According to DFT (r2SCAN), hexagonal In4 Mg7 (space group P-6m2) (remark: metallic, and in good metals electrons carry most of the heat) has a bulk modulus divided by modulus of rigidity of 1.94, a P-wave velocity V_P of 4.33 km s⁻¹, a transverse sound velocity of 2.39 km s⁻¹, an average sound velocity of 2.67 km s⁻¹, a Debye temperature θ_D of 277 K and a minimum phonon thermal conductivity of 0.62 W m-1 K-1. At the DFT (r2SCAN) level, tetragonal Co2 Pt1 Si2 (space group P4/mbm) (remark: metallic, and in good metals electrons carry most of the heat) shows a bulk modulus divided by modulus of rigidity of 2.62, a P-wave velocity V_P of 5.82 km s⁻¹, a transverse sound velocity of 2.93 km s⁻¹, an average sound velocity of 3.29 km s⁻¹, a Debye temperature θ_D of 432 K and a minimum phonon thermal conductivity of 1.3 W m-1 K-1. According to DFT (r2SCAN), tetragonal Ba1 Co1 Ga1 Mg2 (space group P4/mmm) has a net magnetic moment μ of 0.00 Bohr magnetons per atom. According to hybrid DFT (HSE06), orthorhombic barium disilicide (space group Pnma) has a HSE06 lattice thermal conductivity in the a direction at 300 K from the phonon BTE of 1.17 W m-1 K-1, a κ_L along b at 300 K (BTE, HSE06) of 1.48 W m-1 K-1, a component of the lattice thermal conductivity tensor along c at 300 K (DFT-HSE06, BTE) of 1.32 W m-1 K-1, a thermal-conductivity-weighted median phonon mean free path at 300 K from HSE06 BTE calculations of 31.4 nm, an isotropic average of κ_l at 300 K in the absence of isotopic disorder (HSE06 Boltzmann transport calculation) of 1.33 W m-1 K-1 and a four-phonon scattering rate normalized to the total rate for heat-carrying phonons at 300 K (BTE at the HSE06 level) of 5.6 %. As measured, BaSi2 (Pnma) has a thermal conductivity of 1.6 W/(m K) (polycrystal, 295 K) and a thermal conductivity of 1.55 W/(m K) (293 K). At the r²SCAN+rVV10 level, Pb4H8N2S2 (space group C2/c) (remark: doubtful) shows an electron effective mass of 0.52 m_0. According to hybrid DFT (HSE06), a missing Ta atom (v_Ta) in B-tantala (space group C2/c) has a ZPL (e⁻ capture at q = -1) of 2.43 eV and a structural relaxation energy after a defect of charge -1 captures an electron of 2.49 eV. According to DFT (r2SCAN), rhombohedral Cu1 S2 Zn1 (space group R3m) has a ρλ product along the least favorable axis of 24.2 ×10⁻¹⁶ Ω m². According to DFT (r2SCAN), tetragonal Cu1 P3 Pd4 Y2 (space group P-4m2) has a spectral width of the indefinite-permittivity range of 0.00 eV and an average interband contribution to Im(ε) in the 800–2500 nm range of 31.